DFT results

We ran r2SCAN on Sc$_{2}$MoGa$_{5}$ (#107) and found that its distance to the convex hull is 88 meV per atom, its cohesive energy (E$_{coh}$) is 3.91 eV per atom, its D(E$_{F}$) is 0.43 per eV per atom, its unrenormalised electronic heat capacity coefficient is 8.08 mJ/(mol K²) and its D$_{calc}$ is 6.68 g/cm^3.
When Ce (Cmcm) is calculated with r2SCAN, the distance to the convex hull is 26 meV per atom, the cohesive energy (E$_{coh}$) is 3.95 eV per atom, the D(E$_{F}$) is 2.09 per eV per atom, the unrenormalised electronic heat capacity coefficient is 4.92 mJ/(mol K²) and the D$_{calc}$ is 9.17 g/cm^3. In the lab, Ce (Fm-3m) shows a cohesive energy of 101 kcal/mol, a Sommerfeld coefficient of 12.8 mJ/(mol K²) and a density of 6.657 g/cm³ (298 K).
When Y$_{3}$Pt$_{2}$ (#148) is calculated with r2SCAN, the distance to the convex hull is 11 meV per atom, the cohesive energy (E$_{coh}$) is 5.87 eV per atom, the D(E$_{F}$) is 1.13 per eV per atom, the unrenormalised electronic heat capacity coefficient is 13.30 mJ/(mol K²), the D$_{calc}$ is 8.96 g/cm^3 and the formation energy with SOC is -1.119 eV per atom.
We ran r2SCAN on FeRh$_{2}$Cu (#225) and found that its distance to the convex hull is 53 meV per atom, its cohesive energy (E$_{coh}$) is 4.94 eV per atom, its D(E$_{F}$) is 0.74 per eV per atom, its unrenormalised electronic heat capacity coefficient is 7.00 mJ/(mol K²) and its D$_{calc}$ is 10.41 g/cm^3.
When RbCd4As2P (R-3m) is calculated with r2SCAN+rVV10, the distance to the convex hull is 11 meV per atom, the cohesive energy (E$_{coh}$) is 2.28 eV per atom, the D(E$_{F}$) is 0.02 per eV per atom, the unrenormalised electronic heat capacity coefficient is 0.48 mJ/(mol K²) and the D$_{calc}$ is 5.70 g/cm^3.
We ran r2SCAN on Ti2TaSi2 (P4/mbm) and found that its distance to the convex hull is 0.0 meV per atom, its cohesive energy (E$_{coh}$) is 6.12 eV per atom, its D(E$_{F}$) is 0.41 per eV per atom, its unrenormalised electronic heat capacity coefficient is 4.85 mJ/(mol K²), its D$_{calc}$ is 7.27 g/cm^3 and its formation energy with SOC is -0.790 eV per atom.
When Mg$_{5}$Pd (#51) is calculated with r2SCAN, the distance to the convex hull is 52 meV per atom, the cohesive energy (E$_{coh}$) is 2.34 eV per atom, the D(E$_{F}$) is 0.37 per eV per atom, the unrenormalised electronic heat capacity coefficient is 5.28 mJ/(mol K²) and the D$_{calc}$ is 3.09 g/cm^3.
We ran r2SCAN on Na$_{3}$FeSn$_{3}$S$_{8}$ (#166) and found that its distance to the convex hull is 43 meV per atom, its cohesive energy (E$_{coh}$) is 3.54 eV per atom, its D(E$_{F}$) is 0.20 per eV per atom, its unrenormalised electronic heat capacity coefficient is 7.0 mJ/(mol K²), its D$_{calc}$ is 3.72 g/cm^3 and its formation energy with SOC is -0.780 eV per atom.
We ran r2SCAN+rVV10 on La$_{5}$Bi$_{4}$Te (#71) and found that its distance to the convex hull is 3 meV per atom, its cohesive energy (E$_{coh}$) is 4.82 eV per atom, its D(E$_{F}$) is 0.29 per eV per atom, its unrenormalised electronic heat capacity coefficient is 6.9 mJ/(mol K²), its D$_{calc}$ is 7.69 g/cm^3 and its formation energy with SOC is -1.421 eV per atom.
When Ba2CuOsO6 (I4/mmm) is calculated with r2SCAN, the distance to the convex hull is 16 meV per atom, the cohesive energy (E$_{coh}$) is 5.26 eV per atom, the D(E$_{F}$) is 0.60 per eV per atom, the unrenormalised electronic heat capacity coefficient is 14.3 mJ/(mol K²), the D$_{calc}$ is 7.78 g/cm^3 and the formation energy with SOC is -1.951 eV per atom.
We ran r2SCAN on Ca3Zn2In3 (Cmcm) and found that its distance to the convex hull is 27 meV per atom, its cohesive energy (E$_{coh}$) is 2.52 eV per atom, its D(E$_{F}$) is 0.54 per eV per atom, its unrenormalised electronic heat capacity coefficient is 10.16 mJ/(mol K²) and its D$_{calc}$ is 4.84 g/cm^3.
We ran r2SCAN on LaRhPdSn$_{2}$ (#129) and found that its distance to the convex hull is 9 meV per atom, its cohesive energy (E$_{coh}$) is 4.84 eV per atom, its D(E$_{F}$) is 0.49 per eV per atom, its unrenormalised electronic heat capacity coefficient is 5.75 mJ/(mol K²), its D$_{calc}$ is 8.75 g/cm^3 and its formation energy with SOC is -0.835 eV per atom.